First-principles data

## molybdenum sulfide selenide [No. 186]
HSE06+D3 results
volume: 17.8 Å³/atom

## shandite Rh3Sn2S2 [R-3m]
r2SCAN results
calculated band gap: 0.00 eV

## AlB2-type yttrium diboride
PBEsol results
resistivity times mean free path, ρλ (in the basal plane): 10.10 10⁻¹⁶ Ω m²
resistivity times mean free path, ρλ (along c): 14.27 10⁻¹⁶ Ω m²

## sodium hexafluoroarsenate [No. 1]
r2SCAN results
formation energy: -2.54 eV/atom

## EuAu2Al2 [No. 129]
r2SCAN results
bulk modulus: 89 GPa

## (POBr3)2(Br2) [No. 2]
r2SCAN+rVV10 results
net magnetic moment: 0.00 μB/atom

## vanadyl dibromide [No. 44], double counting: following, kelvin: 600
PBEsol+DMFT at 600 K with no U on the anions, paramagnetic results
paramagnet's gap by DMFT: 0.7 eV
paramagnet's largest lasting local moment along one axis by DMFT: 1.1 μB
largest instantaneous local moment along one axis by DMFT: 1.76 μB

## RuCu2Be3 [No. 123]
r2SCAN results
net magnetic moment: 0.00 μB/atom

## c-boron nitride, at a pressure of 4 GPa
GW (G0W0@PBE) results
calculated smallest direct gap: 11.12 eV
observed: BN (hexagonal (h-BN), P63/mmc): smallest direct gap 6.45 eV (film, doped, 300 K, photocurrent excitation spectroscopy)

## NaSbF6 [Fm-3m]
r2SCAN results
remark: doubtful
hole mass (harmonic mean over directions): 4.837 m_e

## KCaMnO4 [No. 43]
r2SCAN results
volume: 15.0 Å³/atom

## lithium indium selenide [No. 166], face: (1 0 4), atoms: as cut
a search for surface states (r2SCAN+rVV10) results
calculated gap at the face: 1.00 eV

## inverse perovskite Sr3SbN
r2SCAN results
density: 4.75 g/cm³
energy above competing phases: -99 meV/atom
cohesive energy: 3.68 eV/atom

## Na2ZrS3 [No. 44]
rev-vdW-DF2 results
volume: 20.8 Å³/atom

## RbScF4 [No. 11]
r2SCAN+rVV10 results
net magnetic moment: 0.00 μB/atom

## Tl2PbF6 [No. 164]
HSE06 results
net magnetic moment: 0.00 μB/atom

## PuNi2Si2 [I4/mmm]
r2SCAN results
largest atomic moment: 4.80 μB
magnetisation: 0.00 T
size of the spin polarisation at Fermi level: 0.0 %
lead of parallel spins over the best other order: -49 meV per magnetic atom

## CdHgTe2 [No. 115]
PBEsol results
remark: doubtful
mean linear thermal expansion coefficient at 300 K: 5.554 10⁻⁶/K

## Zr3Ni4Ge2Te2 [No. 121]
r2SCAN results
density: 7.24 g/cm³
cohesive energy: 5.04 eV/atom

## Ge2SbScTe5 [No. 156], uniaxial [1-100] strain of +1%
HSE06 results
calculated band gap: 0.60 eV

## K4MgMoN4 [No. 50]
PBEsol results
volume: 18.3 Å³/atom

## Na3AlGeSe [No. 9], neutral Se interstitial, cell size N_atoms = 24
PBEsol results
largest shift of a host atom: 2.871 Å

## LiCa3NbN4 [No. 15]
HSE06 results
calculated band gap: 1.99 eV

## YScAlN3 [No. 156]
RPBE results
calculated band gap: 0.36 eV

## cubic RbBH4 [F-43m]
HSE06 results
calculated least direct gap: 7.41 eV

## antiperovskite Ti3AlC, biaxially strained by -1.5% in the (001) plane
LDA results
density of states within about 0.2 eV of the Fermi level: 0.599 states/eV per atom

## Zr2CN [No. 166]
PBEsol results
resistivity from phonons at 300 K (in the basal plane): 11.77 μΩ cm
resistivity from phonons at 300 K (along c): 11.70 μΩ cm
electron-phonon coupling constant λ: 0.448
electrons' mean free path at 300 K: 9.289 nm

## ArBeB2O3F2 [R32]
HSE06 results
formation energy: -2.44 eV/atom

## Tl2HSBr [P21/m]
HSE06 results
calculated band gap: 2.32 eV

## YCo2B2 [I4/mmm]
PBEsol with the coupling to phonons results
Sommerfeld coefficient γ: 4.33 mJ/(mol K²)

## TiHg [No. 129], spin-unpolarized
r2SCAN results
density: 10.86 g/cm³
cohesive energy: 2.61 eV/atom
states at Fermi level: 0.71 per eV per atom

## CoTaTe2 [No. 14]
PBEsol+DMFT at 600 K with a fixed double counting results
magnetic ions' share of the states at the poorer edge of the gap by DMFT, taken as 0 if there is no gap or a wide band sets it: 0.0 %